Eu2PdSi3 (P6/mmm)
functional: r2SCAN meta-GGA
magnetisation μ_0M: 0.63 T
spin polarisation at the Fermi level: 57 %

Ba2CrNpO6 (Fm-3m)
functional: r2SCAN+U
magnetisation μ_0M: 0.082 T

Bi4Ta3O14 (C2/c)
functional: r2SCAN meta-GGA
magnetisation μ_0M: 0.039 T
spin polarisation at the Fermi level: -77 %

La3In2Al2 (C2/m)
functional: r2SCAN meta-GGA
magnetisation μ_0M: 0.040 T
spin polarisation at the Fermi level: 7 %

Cs4NaPu3Br12 (Im-3m)
functional: r2SCAN+rVV10
magnetisation μ_0M: 0.26 T
spin polarisation at the Fermi level: 100 %

ditungsten pentoxide (Cmmm)
functional: r2SCAN+U
magnetisation μ_0M: 0.25 T
spin polarisation at the Fermi level: 98 %

La2Ni3RuP4 (P-4m2)
functional: r2SCAN meta-GGA
magnetisation μ_0M: 0.047 T
spin polarisation at the Fermi level: 13 %

Th3Am2O9 (I-4m2)
functional: r2SCAN meta-GGA
magnetisation μ_0M: 0.65 T

Co2VAl (Fm-3m)
functional: r2SCAN meta-GGA
magnetisation μ_0M: 0.50 T
spin polarisation at the Fermi level: 100 %
experiment: saturation moment per atom = 0.4875 μB

MgMnPtO6 (P-31c)
functional: r2SCAN meta-GGA
magnetisation μ_0M: 0.13 T
spin polarisation at the Fermi level: 100 %

MoCr2Pt9 (P4/mmm)
functional: r2SCAN meta-GGA
magnetisation μ_0M: 0.48 T
spin polarisation at the Fermi level: 57 %

Ac5Sn2O12 (C2/m)
functional: r2SCAN meta-GGA
magnetisation μ_0M: 0.036 T
spin polarisation at the Fermi level: -96 %

CrV3S6 (P6_322)
functional: r2SCAN meta-GGA
magnetisation μ_0M: 0.21 T
spin polarisation at the Fermi level: 53 %

KCeInSe3 (P21/m)
functional: r2SCAN+rVV10
magnetisation μ_0M: 0.046 T
spin polarisation at the Fermi level: 92 %

Hf3Zr3CrBi2 (P-62m)
functional: r2SCAN meta-GGA
magnetisation μ_0M: 0.15 T
spin polarisation at the Fermi level: 21 %

Sc14HfNb (Amm2)
functional: r2SCAN meta-GGA
magnetisation μ_0M: 0.18 T
spin polarisation at the Fermi level: -7 %

Sr3MnAs3 (Pnma)
functional: r2SCAN+rVV10
magnetisation μ_0M: 0.24 T
spin polarisation at the Fermi level: 100 %

Li4SnRuO6 (C2)
functional: r2SCAN meta-GGA
magnetisation μ_0M: 0.20 T

Yb3OSF5 (Pm)
functional: r2SCAN meta-GGA
magnetisation μ_0M: 0.26 T
spin polarisation at the Fermi level: -98 %

La8Ir3AsTe4 (R-3m)
functional: r2SCAN+rVV10
magnetisation μ_0M: 0.016 T
spin polarisation at the Fermi level: 0.0 %

Ba3InGa (C2/m)
functional: r2SCAN meta-GGA
magnetisation μ_0M: 0.009 T
spin polarisation at the Fermi level: -28 %

Ni2FeSe3 (P2_1/m)
functional: r2SCAN+rVV10
magnetisation μ_0M: 0.26 T
spin polarisation at the Fermi level: 52 %

CrNb3(PO4)6 (R3)
functional: r2SCAN+U
magnetisation μ_0M: 0.073 T

Fr2LiCeCl6 (Fm-3m)
functional: r2SCAN+U
magnetisation μ_0M: 0.037 T